Formula  Symmetry  System  Theory  Remark  Result  experiment
Sc$_2$ZrGa$_6$  #191  -  DFT (r2SCAN)  -  maximum ρλ over the transport axes 25.0 ×10⁻¹⁶ Ω m²  -
β-Ga$_2$O$_3$  #12  indium–nitrogen defect pair (In$_\text{Ga}$–N$_\text{O}$)  PBE0  In_Ga–N_O(+4) can rearrange into a lower defect; In_Ga–N_O(+4) has rearranged away from the named sites; In_Ga–N_O(+4) may not be converged; the host may rearrange around In_Ga–N_O(+4)  (+/4+) charge transition level above the VBM 0.92 eV  -
In$_2$AlN$_3$  #156  uniaxially strained by -1% along [0001]  DFT (r2SCAN)  -  lattice parameter a 3.389 Å; c lattice constant 8.304 Å; D$_{calc}$ 6.003 g/cm3; mean distance to the closest neighbouring atom 2.013 Å; shortest bond length from In to its first coordination sphere 2.116 Å; longest In bond length in the first coordination shell 2.178 Å  -
amorphous Ge50Sb20S30  -  -  r²SCAN+rVV10  a learned potential made the glass  material density 4.65 g/cm3  -
Sc$_8$C$_3$N  #166  -  DFT (r2SCAN)  -  principal EFG component V$_{zz}$ at the C site 0.75 ×10²¹ V/m²; η of the EFG at C 0.24; principal EFG component V$_{zz}$ at the N site 0.88 ×10²¹ V/m²; η of the EFG at N 0.00; unsigned quadrupole coupling constant (QCC) of N 0.435 MHz; position of the highest-frequency peak in the nitrogen NQR spectrum 0.326 MHz  -
cubic CsSnCl$_3$  #221  r2SCAN+rVV10 optimized structure  G0W0 from PBE  -  theoretical E$_g$ (direct) 1.70 eV  band gap 2.83 eV (cubic perovskite, powder, 300 K, UV-visible diffuse reflectance)
NaCeP$_2$Se$_6$  #14  -  r²SCAN+rVV10 shifted to the HSE06 gap  -  refractive index along the b axis at 589 nm 2.47; n (λ = 589 nm, E at 11° to a) 2.47; refractive index n for 589 nm light polarised at 10° to the c axis 2.58  -
In$_3$Al$_3$As$_4$P$_2$  #8  at 1 GPa  hybrid DFT (HSE06)  -  theoretical VBM–CBM gap 1.75 eV  -
Cu$_3$Mn(PO$_4$)$_4$  #6  -  r²SCAN+U  -  number of electrons in occupied 3d states per Cu atom 9.1; centroid of the occupied Cu 3d PDOS (E$_{VBM}$ = 0) -3.76 eV; number of electrons in occupied 3d states per Mn atom 4.8; centroid of the occupied Mn 3d PDOS (E$_{VBM}$ = 0) -3.57 eV; number of electrons in occupied 3p states per P atom 1.0; centroid of the occupied P 3p PDOS (E$_{VBM}$ = 0) -5.30 eV  -
SrCaO2  I41/amd  -  DFT (r2SCAN)  -  ⟨q$_{Bader}$⟩(Sr) 1.52 e; ⟨q$_{Bader}$⟩(Ca) 1.54 e; ⟨q$_{Bader}$⟩(O) -1.53 e  -
LaIr$_4$Ge$_6$  #121  -  DFT (r2SCAN)  -  nearest-neighbour Ir–Ge distance 2.40 Å; nearest-neighbour La–Ir distance 3.11 Å  -
YScO$_2$Se  #11  selenium vacancy  r²SCAN with HSE06 band edges  further charges may be stable  free-to-bound emission linewidth at room temperature (electron capture in charge state +2) 0.45 eV  -
AgGaGe$_2$O$_6$  #15  -  DFT (r2SCAN)  -  electron effective mass 0.36 mₑ  -
Ca$_3$NiAl$_3$Ge$_2$  #189  -  DFT (r2SCAN)  -  density of states at the Fermi energy 0.32 per eV per atom  -
Ti4VGa  P21/m  -  DFT (r2SCAN)  -  largest atom-resolved magnetic moment 1.91 μ_B; J$_s$ 0.00 T; absolute value of the spin polarization at E$_F$ 0.00 %; min(E$_{non}$-FM) − E$_{FM}$ -29 meV per magnetic atom  -
Pd5Al3  Pbam  -  DFT (r2SCAN)  -  unscreened plasma frequency 3.8 eV; v$_F$,rms 0.48 ×10⁶ m/s; ħω_ln 14 meV; α²F(ω)/ω-weighted RMS phonon energy 19 meV; λ⟨(ħω)²⟩ 95 meV²; phonon energy ħω where cumulative λ(ω) reaches λ/2 14 meV  -